Calculated properties

cobalt monoboride (CoB) (Pnma)
functional: GGA-PBEsol
shear modulus (Hill average): 163.7 GPa
Young's modulus (Hill average): 421.8 GPa
Poisson's ratio (Hill average): 0.288
longitudinal speed of sound in a polycrystal: 8.451 km/s
transverse speed of sound in a polycrystal: 4.610 km/s
elastic Debye temperature: 781.5 K
experiment: Debye temperature 696 K (calorimetric, low-temperature specific heat)

trigonal LN
functional: PET-OMAD-S (machine-learned potential)
shear modulus (Hill average): 68.33 GPa
Young's modulus (Hill average): 169.9 GPa
elastic constant C11: 199.9 GPa
elastic constant C12: 48.20 GPa
elastic constant C13: 68.83 GPa
elastic constant C33: 225.0 GPa
experiment: shear modulus 68 GPa, Young's modulus 170 GPa, C11 203 GPa (trigonal, 298 K), C12 53 GPa (trigonal, single crystal, 298 K), C13 75.2 GPa (single crystal), C33 245 GPa (single crystal, constant field)

wurtzite zinc(II) selenide
functional: PET-OMAD-S (machine-learned potential)
shear modulus (Hill average): 29.04 GPa
Young's modulus (Hill average): 75.70 GPa
elastic constant C11: 106.1 GPa
elastic constant C12: 49.11 GPa
elastic constant C13: 36.73 GPa
elastic constant C33: 120.3 GPa
experiment: ZnSe (F-43m): shear modulus 29.1 GPa, Young's modulus 71 GPa (Kodak Irtran 4)

alpha-cesium chloride
functional: PET-OMAD-S (machine-learned potential)
shear modulus (Hill average): 10.53 GPa
Young's modulus (Hill average): 26.44 GPa
elastic constant C11: 36.80 GPa
elastic constant C12: 8.63 GPa
elastic constant C44: 8.65 GPa
Poisson's ratio (Hill average): 0.256
experiment: shear modulus 10.1 GPa, Young's modulus 25.17 GPa (CsCl structure, polycrystal, 298 K, Voigt-Reuss-Hill average of single-crystal constants, from single-crystal elastic constants), C11 36.44 GPa (single crystal, 298 K), C12 8.82 GPa (CsCl type, single crystal, 298 K), C44 8.08 GPa (single crystal, 300 K), Poisson's ratio 0.266 (CsCl type, 298 K, Hill average from single-crystal constants, ultrasonic pulse)